DFT results

When YNiAu4 [#216] is calculated with LDA, the volume is 18 Å³ per atom.

We ran r²SCAN on Ba3CaRu2O9 [P63/mmc] and found that its volume is 15 Å³ per atom. Experiment gives it a volume of 14.60 Å³/atom (diffraction).